Simulation summary

crystal & space group & system & functional & remark & volume [Å³/atom] & measured \\
\hline
Cs$_{3}$SnGe$_{2}$Br$_{9}$ & P$\bar{3}$m1 & - & r2SCAN+rVV10 & - & 34.8 & - \\
Nb$_{2}$CuC MAX phase & - & - & r²SCAN & - & 14.0 & - \\
LaNi9In2 & P4/mbm & - & r²SCAN & - & 13.8 & - \\
C6H16F6N2OTi & P-1 & - & r2SCAN+rVV10 & - & 8.0 & volume 8.62 Å³/atom (293 K, diffraction) \\
ScAgCr$_{2}$O$_{8}$ & I$\bar{4}$m2 & P = 5 GPa & GGA-PBEsol & - & 11.7 & - \\
ZrTi$_{2}$O & P1 & spin-restricted & r²SCAN & - & 15.1 & ZrTi2O (Cmmm): volume 15.04 Å³/atom (diffraction) \\
TlAgCaF6 & P42nm & - & r²SCAN & - & 16.4 & - \\
InSnBr$_{2}$Cl & Imm2 & - & r2SCAN+rVV10 & - & 29.1 & - \\
Li$_{2}$TeF$_{6}$ & P$\bar{3}$1m & P$\bar{3}$1m chemical order, 67% hetero-pairs & HSE & - & 11.6 & - \\
SbS$_{2}$ & C2/m & - & rVV10 & - & 24.6 & - \\
LaCo$_{2}$Si$_{2}$ & P4/nmm & - & r²SCAN & - & 15.8 & LaCo2Si2 (I4/mmm): volume 16.27 Å³/atom (diffraction) \\
Pd5SnSe2 & I4/mmm & +1.5% biaxial strain in the (001) plane & r2SCAN+D3(BJ) & - & 18.0 & - \\
BeMn$_{4}$Se$_{2}$Te$_{3}$ & Cm & - & r2SCAN+rVV10 & not the ground state & 27.1 & - \\
Ti3Te4 & R-3 & +2% biaxial strain in the (0001) plane & GGA-PBEsol & - & 27.3 & - \\
Sc$_{4}$Pd$_{9}$Al$_{24}$ & P$\bar{1}$ & - & r²SCAN & - & 16.4 & - \\
NaIn$_{2}$I$_{3}$ & Immm & - & LDA & - & 35.8 & - \\